First-principles data

formula  symmetry  system  functional  remark  result  observed
Pd5Cu3  I4mm  -  GGA-PBEsol  -  K0 191 GPa  -
aluminum trichloride  R-3c  -  r2SCAN, averaged at 300 K, over all directions  -  average hole effective mass 1.28 m_e  -
Cs2CdCl3F  Immm  -  HSE  -  theoretical energy gap 4.94 eV  -
Sr2Cu3Zn5  P-4m2  -  r²SCAN  -  resistivity–mean free path product along the worst axis 21.6 ×10⁻¹⁶ Ω m²  -
MgGa2SnO6  R3  -  r²SCAN  -  maximum polar-mode LO frequency ωLO 711 cm⁻¹  -
C12H24CuN10O8  P-1  -  r2SCAN+rVV10  -  pressure coefficient of the band gap dE_g/dP -115 meV/GPa; theoretical hydrostatic deformation potential of the gap (dE_g/dlnV) 1.99 eV; theoretical direct band gap deformation potential ∂Eg,dir/∂ln V 2.00 eV; inverse volume compressibility 17.4 GPa  -
AcIF2  P-3m1  -  r2SCAN+rVV10  -  average Bader volume per Ac atom 21.3 Å^3; average Bader volume per I atom 48.2 Å^3; average Bader volume per F atom 13.0 Å^3  -
NbNF  P4/mmm  face: (0 0 1)  r2SCAN+rVV10  -  proportion of the equilibrium crystal habit covered by {001} faces 26 %  -
BaCaCrF7  P2/c  -  r2SCAN+U  -  number of electrons in occupied 5p states per Ba atom 6.0; band center ε_5p − E_VBM of occupied Ba states -10.31 eV; number of electrons in occupied 3d states per Cr atom 3.9; band center ε_3d − E_VBM of occupied Cr states -2.03 eV; number of electrons in occupied 2p states per F atom 5.7; band center ε_2p − E_VBM of occupied F states -3.43 eV  -
Ba2MgP2  Cmc21  evaluated at temperature T = 600 K  r2SCAN+rVV10  -  50% quantile of the κL-weighted phonon frequency distribution for a 100 nm grain size 49 cm⁻¹; 90% quantile of the κL-weighted phonon frequency distribution for a 100 nm grain size 179 cm⁻¹  -
RbLiThTe3  Cmcm  -  r2SCAN+rVV10  -  bulk-to-shear modulus ratio 1.68; longitudinal sound velocity 2.77 km s⁻¹; shear sound velocity 1.60 km s⁻¹; mean sound velocity vm 1.77 km s⁻¹; characteristic Debye temperature Θ 161 K; minimum phonon thermal conductivity 0.31 W/m-K  -
Zr4Co2N  Fd-3m  -  r²SCAN  -  number of electrons in occupied 4d states per Zr atom 3.0; Zr 4d-band center vs. EF (occupied states) -2.12 eV; number of electrons in occupied 3d states per Co atom 7.8; Co 3d-band center vs. EF (occupied states) -2.05 eV; number of electrons in occupied 2p states per N atom 4.1; N 2p-band center vs. EF (occupied states) -4.72 eV  -
AgAuCr2Se4  P-6m2  -  r²SCAN  -  mean combined spin moment of each Cr atom and the polarization it induces 3 μ_B  -
PtSe4  P21/c  evaluated at temperature T = 600 K  r2SCAN+rVV10  -  cubic anharmonic force as a percentage of the harmonic force at classical thermal displacements 23; percentage contribution of four-phonon processes to the scattering of heat-carrying phonons 12; coherences' conductivity κC as a percentage of total lattice thermal conductivity 4  -
TiCuGa2  Cmcm  constrained to the ScCuGa2 lattice  GGA-PBEsol  -  K0 88 GPa  -
potassium monoferrite  Pna21  -  HSE  -  volume per atom 16.2 A^3/atom  KFeO2 (Pbca): volume 15.55 Å³/atom (diffraction)
MgCo2Cl6  C2/m  -  r2SCAN+U+rVV10  -  hole effective mass along the b axis 2.9 m_e; a-axis hole effective mass 5.6 m_e; out-of-plane hole effective mass (⊥ ab) 19 m_e  -
PtTlH4  C2/c  -  r²SCAN  -  formation energy 0.01 eV/atom  -
MnFe2Ir  P4/mmm  -  r²SCAN  -  electric field gradient (EFG) Vzz at manganese nuclei 2.04 ×10²¹ V/m²; asymmetry parameter of the electric field gradient at Mn 0.00; Mn quadrupolar coupling magnitude 16.2 MHz; highest Mn NQR frequency 4.87 MHz; electric field gradient (EFG) Vzz at iron nuclei -3.44 ×10²¹ V/m²  -
Ag3Cu5  P4mm  substitutional Pd on the Ag site (Pd_{Ag}) (site 2 of 3), 1 out of 12  MS1  doubtful: it includes the strain energy of another functional's geometry  substitution energy E_sub -0.54 eV  -
Ti2V2Ni(105) slab  I4/mmm  non-spin-polarized  r²SCAN  -  surface energy σ 2.33 J m⁻²  -
Fe2Co5Be  Pbam  (001) surface  r²SCAN  -  surface energy σ 2.42 J m⁻²  -
ScCoIr2B2  Cccm  biaxial ε∥ = -1%, (010) plane  r²SCAN  without LO-TO splitting  top zone-centre optical mode 857 cm⁻¹  -
C6H14N8O10S  C2/c  -  r2SCAN+rVV10  -  energy above hull (E_hull) 111 meV/atom; E_coh 4.50 eV/atom; crystal density 1.91 g/cm3  -
RaSiH6  R-3m  -  r2SCAN shifted to the HSE06 gap  -  n(0) 1.96; ε∞ 3.83; n(589 nm) 2.01; birefringence Δn at long wavelengths 0.062; optical anisotropy Δn (589 nm) 0.068; Vd 24  -
thallium(I) metaphosphate  P21/c  mobile holes (h⁺)  r2SCAN + SOC  -  thermoelectric power at 900 K and a carrier density of 1e+18 cm⁻³ 838 μV/K; thermoelectric power at 900 K and a carrier density of 1e+19 cm⁻³ 639 μV/K; thermoelectric power at 900 K and a carrier density of 1e+20 cm⁻³ 441 μV/K; thermoelectric power at 900 K and a carrier density of 1e+21 cm⁻³ 243 μV/K  -
Zr2VRh  P4/mmm  -  r²SCAN  -  electric field gradient (EFG) Vzz at zirconium nuclei 0.53 ×10²¹ V/m²; asymmetry parameter of the electric field gradient at Zr 0.00; Zr quadrupolar coupling magnitude 2.25 MHz; highest Zr NQR frequency 0.674 MHz; electric field gradient (EFG) Vzz at vanadium nuclei 2.87 ×10²¹ V/m²; asymmetry parameter of the electric field gradient at V 0.00  -
Ba3Tb2IrO9  P-3m1  -  r²SCAN  -  average Bader charge of Ba 1.59 e; average Bader charge of Tb 2.13 e; average Bader charge of Ir 2.31 e; average Bader charge of O -1.26 e  -
strontium zincate  Pnma  H at an interstitial site (H_{i})  r2SCAN with HSE06 band edges  -  (+1/-1) transition level above the valence band 3.34 eV; (+1/-1) transition level below the conduction band 0.50 eV  -
C18H20CuN4O6  P-1  (010) surface, ending in H over O (out of COH), N, H, C, CH (out of COH), CH, C and C, from the bulk band edges  r2SCAN+rVV10  -  CBM depth below vacuum 3.13 eV  -
niobium(IV) oxide  I41/a  -  r²SCAN  -  m*_DOS (electrons) 1.1 m_e; effective density of states for electrons at room temperature 2.8e+19 cm^-3; spacing of the two lowest CBs 0.04 eV; effective mass of a hole (m*h) 4.0 m_e; density-of-states mass md* for holes 9.1 m_e; valence-band effective DOS at room temperature 6.9e+20 cm^-3  -
KCrSnO4  Pm  -  r2SCAN+U  -  dNN(Cr–O) 2.01 Å; dNN(Sn–O) 2.05 Å; dNN(K–O) 2.73 Å  -